DFT results

PBEsol with the coupling to phonons predicts that rock-salt scandium monosulfide in No. 225 has a Sommerfeld coefficient γ of 4.05 mJ/(mol K²). In experiments on it, the Sommerfeld coefficient is 5.16 mJ/(mol K²) (below 9 K, from the specific heat, on a polycrystal).
PBEsol with the coupling to phonons predicts that ScPdGe in P-62m has a Sommerfeld coefficient γ of 7.17 mJ/(mol K²). When it is measured, the Sommerfeld coefficient is 6.39 mJ/(mol K²) (from 1 to 5 K, from the heat capacity, on a polycrystal).
PBEsol with the coupling to phonons predicts that Sn4As3 in R-3m has a Sommerfeld coefficient γ of 7.18 mJ/(mol K²). As measured, it has a Sommerfeld coefficient of 6.657 mJ/(mol K²) (in a structure assigned to a non-centrosymmetric group, from 0.37 to 2 K, by heat capacity, on a single crystal).